First-principles data

Calculations on Hf3TaFe8 [R3m] with DFT (r2SCAN) yield a shear modulus of 102 GPa, a Young's modulus of 254 GPa, a Poisson ratio of 0.24, a density of 11.3 g/cm³, a hydrostatic bulk modulus of 165 GPa and a universal anisotropy index of 0.09. Measurements on Hf3TaFe8 (alloy, P63/mmc) find a bulk modulus of 247 GPa (synchrotron X-ray diffraction to 10 GPa). With r²SCAN+rVV10, we obtain for Mg2HgCdS4 [I-42m] a shear modulus of 17 GPa and a Young's modulus of 47 GPa. Calculations on Fe2Rh [I4/mmm] with DFT (r2SCAN) yield a shear modulus of 91.9 GPa, a Young's modulus of 239 GPa, a Poisson ratio of 0.30, a density of 9.24 g/cm³, a hydrostatic bulk modulus of 201 GPa and a universal anisotropy index of 0.45. Calculations on YFe2 [P6_3/mmc] with DFT (r2SCAN) yield a shear modulus of 23 GPa and a Young's modulus of 63 GPa.